DFT results

Calculations on LiBiF4 [I41/a] with r²SCAN+rVV10 yield a calculated density of 6.31 g/cm3, an energy relative to competing phases of 11 meV per atom and a cohesive energy (E<sub>coh</sub>) of 4.12 eV/atom.
Calculations on MnCoB [Fmmm] with DFT (PBE) yield a calculated density of 7.81 g/cm3, an energy relative to competing phases of 32 meV per atom, a cohesive energy (E<sub>coh</sub>) of 5.36 eV/atom and a DOS at E<sub>F</sub> of 0.82 per eV per atom.
Calculations on Gd8O5N4H2 [R3m] with a learned potential, harmonic, on a structure that the potential relaxed and DFT didn't yield a MLIP-predicted lowest ω<sub>opt</sub>(Γ) (< 0 if imaginary) of 41 1/cm, a highest Γ-point phonon frequency without LO-TO splitting (machine-learning potential) of 1167 1/cm, a lowest cell-doubling zone-boundary phonon frequency (MLIP, imaginary modes shown as negative) of 21 1/cm, a wavenumber of the largest imaginary mode from a machine-learned force field (written as negative, 0 if absent) of 0 1/cm, a phonon ω<sub>max</sub> (MLIP) of 1208 1/cm and a first moment of the normalised phonon DOS from a machine-learned potential of 360 1/cm.
Calculations on ordered Ge<sub>0.75</sub>Si<sub>0.25</sub> [P-4m2] (uniaxial strain ε = +1.5% along [001]) with SevenNet-l3i5 (machine-learned potential) yield a cell volume per atom of 22.9 A^3/atom.
Calculations on Tm<sub>2</sub>Ba<sub>3</sub>S<sub>6</sub> [R-3c] with hybrid DFT (HSE06) yield an E<sub>form</sub> of -2.36 eV/atom.
With r²SCAN+U, we obtain for BaNiO2 [Fdd2] a maximum magnetic moment on an individual atom of 1.60 μB, a saturation magnetic polarisation J<sub>s</sub> of 0.00 T and a min(E<sub>non</sub>-FM) − E<sub>FM</sub> of -10 meV per magnetic atom.
With DFT (PBE), we obtain for MgBa<sub>2</sub>As<sub>2</sub> [Cmc2<sub>1</sub>] an E<sub>form</sub> of -1.07 eV/atom.
With PET-OMat-S (machine-learned potential), we obtain for tetragonal SiS<sub>2</sub> a cell volume per atom of 23.3 A^3/atom. Experiment gives it a volume of 21.34 Å³/atom (diffraction).
With DFT (r2SCAN), we obtain for Ca2Ag2Sn2Te5 [P3m1] a calculated density of 5.82 g/cm3, an energy relative to competing phases of 22 meV per atom and a cohesive energy (E<sub>coh</sub>) of 3.33 eV/atom.
With DFT (PBE), we obtain for zinc-blende MgTe (remark: without LO-TO splitting) a highest-frequency Γ mode without LO–TO splitting of 248 1/cm. In experiments on MgTe (phase not stated), the zone-centre TO phonon is 235 cm⁻¹ (300 K, Raman spectroscopy).
With DFT (r2SCAN), we obtain for NbGa3 [I4/mmm] (+0.75% biaxial strain in the (001) plane) a cell volume per atom of 15.9 A^3/atom. In experiments on unstrained NbGa3 (I4/mmm), the volume is 15.69 Å³/atom (diffraction).
With DFT (PBE), we obtain for Zr<sub>2</sub>Y<sub>2</sub>Te<sub>5</sub> [P-3m1] an E<sub>form</sub> of -1.00 eV/atom.
With DFT (PBEsol), we obtain for L12 ScAl3 [Pm-3m] (-4.5% biaxial strain in the (110) plane) an electrical resistivity at 300 K of 6.1 μΩ cm.
Calculations on C<sub>11</sub>H<sub>9</sub>O<sub>10</sub> [R-3] with DFT (r2SCAN) yield a cell volume per atom of 12.9 A^3/atom.
With hybrid DFT (HSE06), we obtain for CuMnP [P4<sub>2</sub>22] a computed min. direct gap of 1.25 eV and a calculated density of 5.33 g/cm3.
Calculations on AuNaTe<sub>4</sub> [P2/c] with r²SCAN+rVV10 yield a calculated density of 6.31 g/cm3, an energy relative to competing phases of 48 meV per atom and a cohesive energy (E<sub>coh</sub>) of 2.78 eV/atom.
With r²SCAN+rVV10, we obtain for CsSiN<sub>2</sub>H [Immm] a cell volume per atom of 16.7 A^3/atom.
Calculations on MnCrO3(OH) [Pm] with DFT (r2SCAN) yield a maximum magnetic moment on an individual atom of 2.45 μB, a saturation magnetic polarisation J<sub>s</sub> of 0.00 T and a min(E<sub>non</sub>-FM) − E<sub>FM</sub> of -37 meV per magnetic atom.
Calculations on AlN ((0001) biaxial strain, ε = -0.75%) with DFT (PBEsol) yield a lowest zone-center optical phonon frequency (negative if imaginary) of 232.3 1/cm, a lattice thermal conductivity at room temperature, averaged over x, y and z of 324.8 W m-1 K-1, a κ<sub>L</sub> perpendicular to c at room temperature of 336.9 W m-1 K-1, a lattice contribution to the c-axis thermal conductivity at room temperature of 300.7 W m-1 K-1 and a Tr(κ<sub>L</sub>)/3 at room temperature with zero isotopic mass variance of 325.2 W m-1 K-1. In experiments on AlN (P63mc), the thermal conductivity is 2.5 W/(cm K), or 250 W/(m K) (single crystal, 300 K, grown by sublimation). In experiments on unstrained AlN (P63mc), the thermal conductivity is 285 W/(m K) (300 K) and the thermal conductivity is 180 W/(m K) (substrate ceramic).
With r²SCAN+D3(BJ), we obtain for a two-dimensional (2D) nanosheet of ordered Ga<sub>0.5</sub>Al<sub>0.5</sub>Te [P3m1] (2 layers thick) a cleavage energy E<sub>cl</sub> of 0.25 J/m2.
With DFT (r2SCAN), we obtain for MgYb<sub>2</sub>F<sub>6</sub> [P2<sub>1</sub>/c] an E<sub>form</sub> of -3.92 eV/atom.
Calculations on GeB<sub>5</sub>O<sub>7</sub>F<sub>3</sub> [Cc] with DFT (r2SCAN) yield a cell volume per atom of 10.5 A^3/atom.
Calculations on CdCl2 [R-3m] with PET-MAD-S 1.6+D3(BJ) (machine-learned potential) yield a lowest zone-center optical phonon frequency (negative if imaginary) of 132.1 1/cm, a lattice thermal conductivity at room temperature, averaged over x, y and z of 2.610 W m-1 K-1, a κ<sub>L</sub> perpendicular to c at room temperature of 3.402 W m-1 K-1, a lattice contribution to the c-axis thermal conductivity at room temperature of 1.027 W m-1 K-1 and a Tr(κ<sub>L</sub>)/3 at room temperature with zero isotopic mass variance of 2.632 W m-1 K-1.
With DFT (PBEsol), we obtain for SnAg<sub>2</sub>Pd [Fm-3m] (remark: doubtful: the cell is unstable against strain in DFT) a C11 of 105.7 GPa, a C12 of 127.1 GPa and a C44 of 62.04 GPa.
With DFT (r2SCAN), we obtain for B2 RhIn a mean density of states in a window of roughly ±0.2 eV centred on E<sub>F</sub> of 0.529 states/eV per atom, an average band velocity magnitude at E<sub>F</sub> of 4.242 10⁵ m/s, an orientationally averaged unscreened plasma frequency of 5.084 eV and a ⟨ρλ⟩ (orientational average) of 12.87 10⁻¹⁶ Ω m².
With SevenNet-l3i5+D3(BJ) (machine-learned potential), we obtain for a two-dimensional (2D) nanosheet of ordered Hf<sub>0.5</sub>Zr<sub>0.5</sub>S<sub>2</sub> [C2/m] (2 layers thick) a cleavage energy E<sub>cl</sub> of 0.40 J/m2.
With DFT (r2SCAN), we obtain for CaLi<sub>2</sub>Ge [Fm-3m] a calculated density of 2.94 g/cm3, an energy relative to competing phases of 29 meV per atom and a cohesive energy (E<sub>coh</sub>) of 2.77 eV/atom.
Calculations on AlB2-type TaB2 [P6/mmm] with DFT (PBE) yield a lowest zone-center optical phonon frequency (negative if imaginary) of 395.0 1/cm.
Calculations on CuRbO [Cmcm] with rev-vdW-DF2 yield a cell volume per atom of 23.6 A^3/atom. As measured, CuRbO (I4/m) has a volume of 22.12 Å³/atom (diffraction).
With DFT (r2SCAN), we obtain for Ac<sub>4</sub>LiAsTe<sub>4</sub> [R-3m] a net spin moment of 0.00 μ_B/atom.
Calculations on antifluorite Na<sub>2</sub>Se (under an applied pressure of 3 GPa) with TASK yield a computed band gap E<sub>g</sub> of 4.86 eV.
With DD-r²SCANH with spin-orbit coupling, we obtain for NaCa2IO6 [P21/c] a computed band gap E<sub>g</sub> of 6.69 eV.